First-principles data

In the lab, HfRh (phase not stated) shows a Debye temperature of 270 K (calorimetric, annealed 3 h at 1600 C).
Q: What does vdW-DF-cx give for B2 HfRh?
A: The longitudinal speed of sound is 4.05 km/s, the transverse speed of sound is 1.30 km/s and the Debye temperature is 155 K.

Q: What does r²SCAN+rVV10 give for amorphous Si47B25Zn16La12 oxide (remark: a learned potential made the glass)?
A: The longitudinal speed of sound is 4.56 km/s and the transverse speed of sound is 2.60 km/s.

In the lab, As2BaPd2 (ThCr2Si2-type tetragonal, I4/mmm) shows a Debye temperature of 144 K (single crystal, calorimetric, specific heat).
Q: What does r²SCAN+D3 give for ThCr2Si2-type As2BaPd2 [No. 139]?
A: The longitudinal speed of sound is 4.10 km/s, the transverse speed of sound is 2.20 km/s and the Debye temperature is 264 K.

Experiment gives F2Mn (P42/mnm) a longitudinal speed of sound of 5.738 km/s (rutile, 298 K, isotropic Hill average from single-crystal elastic constants, resonance), a transverse speed of sound of 2.841 km/s (rutile, 300 K, Hill average of single-crystal constants, pulse ultrasonic) and a Debye temperature of 393 K (from elastic constants).
Q: What does r²SCAN+D4 give for rutile-type F2Mn?
A: The longitudinal speed of sound is 5.85 km/s, the transverse speed of sound is 2.66 km/s and the Debye temperature is 367 K.